Computed values

compound; space group; system; functional; remark; static permittivity; experiment
beta-trisilicon tetranitride; P6_3/m; under uniaxial strain of +1.2% in the [1-100] direction; DFT (PBE); -; 8.2; unstrained Si3N4 (P63/m): static permittivity 7.9 (ceramic, hot-pressed, at 10 GHz)
BiCuO2; P21/m; -; r2SCAN meta-GGA; -; 26.0; -
corundum-type indium sesquioxide; -; -; DFT (PBE); doubtful; 13.7; -
spinel CdY2S4; Fd-3m; +0.5% (001) biaxial strain; r2SCAN meta-GGA; -; 13.1; -
t-zirconium oxide; -; -; DFT (PBE); -; 92.2; static permittivity 26 (tetragonal, ceramic, 298 K, at 100 kHz)
LiF2H; R-3m; +1% (0001) biaxial strain; DFT (PBE); -; 9.7; -
Rb3CsBr2I2; I4mm; -; DFT (PBEsol); -; 8.5; -
Ca(N3)2 (calcium diazide); Fddd; -; r2SCAN+rVV10; -; 6.9; -
Ag3BrCl2; P-3m1; -; r2SCAN meta-GGA; -; 11.6; -
cubic antiperovskite Mg3SbN; -; -; r2SCAN meta-GGA; -; 25.4; -
NaAgO; I4/mmm; +2% uniaxial strain along [001]; DFT (PBE); -; 6.7; -
KRbCl2; P4/mmm; -; PBE+D3(BJ); -; 5.3; -
cubic perovskite potassium trifluoromagnesate; -; -; PBEsol+D3(BJ); -; 6.5; static permittivity 5.39 (single crystal, infrared reflectivity at room temperature)
β-pearl ash; -; -; HSE06 hybrid DFT; -; 7.7; K2CO3 (P21/c): static permittivity 5 (at 166 kHz)
Li2O2; P-62m; -; r2SCAN meta-GGA; -; 8.4; -
Ga2Ca5As6; Pbam; -; r2SCAN meta-GGA; -; 17.9; -
rock-salt RbBr; Fm-3m; -1.5% biaxial strain in the (110) plane; DFT (PBE); -; 5.5; unstrained RbBr (NaCl structure, Fm-3m): static permittivity 4.87 (300 K, 500 Hz to 20 MHz)
BeKP; P6_3/mmc; -; HSE06 hybrid DFT; -; 8.6; -
WVCsO6; P1; -; r2SCAN meta-GGA; -; 53.9; -
ZrTiCN4; P3m1; -; r2SCAN+rVV10; -; 23.2; -
double perovskite TaScBa2O6; Fm-3m; -; r2SCAN meta-GGA; -; 38.4; -
RuP4 (ruthenium tetraphosphide); C2/c; -; r2SCAN meta-GGA; -; 18.4; -
LiGaSi2O6; C2/c; -; HSE06 hybrid DFT; -; 8.9; -
Ca2SiO4 (calcium orthosilicate); Pna2_1; -; r2SCAN meta-GGA; -; 10.9; -